First-principles data

1. Ag$_3$Zn [I4/mmm]: r²SCAN average volume per atom 16.5 Å³ per atom
2. rutile titanium(IV) oxide [P4$_2$/mnm], without spin polarization: r2SCAN+rVV10 average volume per atom 10.3 Å³ per atom; vs experimental value: TiO2 (P42/mnm): volume = 10.41 Å³/atom (diffraction)
3. AlB3N2P2 [Pmm2]: GFN1-xTB (tight binding) average volume per atom 12.4 Å³ per atom
4. Rb$_3$NpGe$_2$O$_8$ [C2/m]: r2SCAN+U average volume per atom 17.4 Å³ per atom
5. Ta$_3$MoNi$_2$B$_4$ [Cm]: r²SCAN average volume per atom 10.8 Å³ per atom
6. C13H10N4O [P-1]: r2SCAN+rVV10 average volume per atom 9.2 Å³ per atom
7. SrCaN$_2$H [P$\bar{1}$]: r²SCAN average volume per atom 16.2 Å³ per atom
8. InZrN [Pnma]: r²SCAN average volume per atom 20.0 Å³ per atom
9. Cd$_2$Zn$_3$Ga$_3$ [R32]: PBEsol average volume per atom 17.6 Å³ per atom
10. Ni$_2$Pt$_3$ [I4/mmm]: r²SCAN average volume per atom 13.6 Å³ per atom
11. La$_2$SnGe [Pm]: HISS average volume per atom 29.4 Å³ per atom
12. LaFeRhSi$_2$ [F222]: r²SCAN average volume per atom 17.0 Å³ per atom
13. Si$_4$C$_3$Ge [I$\bar{4}$2m], pressure: 2.5 GPa: TM average volume per atom 12.2 Å³ per atom
14. CeAuIn [P$\bar{6}$2m]: r²SCAN average volume per atom 24.8 Å³ per atom; vs experimental value: volume = 24.27 Å³/atom (diffraction)
15. Cl1 Ir1 La2 [R-3m, #166]: r2SCAN+rVV10 average volume per atom 27.9 Å³ per atom
16. Zr6CN5 [C2/m], -1% uniaxial strain along [010]: vdW-DF2 average volume per atom 13.0 Å³ per atom
17. La$_4$N$_2$S$_3$ [C2/c]: r2SCAN+SOC average volume per atom 23.8 Å³ per atom
18. Cm$_3$PS$_2$ [Immm]: r²SCAN average volume per atom 23.0 Å³ per atom
19. theta-Al2Cu [I4/mcm]: HSE06 average volume per atom 14.8 Å³ per atom; vs experimental value: volume = 14.96 Å³/atom (diffraction)
20. Y$_3$ZrPd$_{12}$ [P4/mmm]: r²SCAN average volume per atom 16.9 Å³ per atom
21. GaAs (gallium monoarsenide) [P4/nmm]: rVV10 average volume per atom 22.3 Å³ per atom; vs experimental value: GaAs (F-43m): volume = 22.59 Å³/atom (diffraction)
22. Li$_3$In(PO$_4$)$_2$ [C2/m]: r²SCAN average volume per atom 10.1 Å³ per atom
23. TaWNi$_{14}$ [P4/mmm]: r²SCAN average volume per atom 11.2 Å³ per atom
24. MgBePb$_2$P$_4$ [I$\bar{4}$]: MS1 average volume per atom 23.6 Å³ per atom
25. NaSnIrH$_6$ [P3m1]: PBEsol average volume per atom 10.7 Å³ per atom
26. Ti$_8$FeAu$_3$ [P4/mmm]: r²SCAN average volume per atom 16.2 Å³ per atom
27. LaInO$_3$ (lanthanum indium oxide) [P6$_3$/mmc]: HSE06 average volume per atom 15.6 Å³ per atom; vs experimental value: LaInO3 (Pnma): volume = 13.97 Å³/atom (295 K, diffraction)
28. Ca$_8$Rh$_2$Sn [C2/m]: r²SCAN average volume per atom 30.0 Å³ per atom
29. Ac$_3$RhO$_7$ [Cmcm]: r²SCAN average volume per atom 15.6 Å³ per atom
30. W$_2$Sn$_2$Te$_5$S$_3$ [P1]: r2SCAN+rVV10 average volume per atom 26.6 Å³ per atom
31. Sm$_2$Fe$_3$Si$_5$ [P4/mnc]: r²SCAN average volume per atom 15.2 Å³ per atom
32. B2O3 [I213]: r²SCAN average volume per atom 43.7 Å³ per atom; vs experimental value: B2O3 (P3121): volume = 9.05 Å³/atom (diffraction)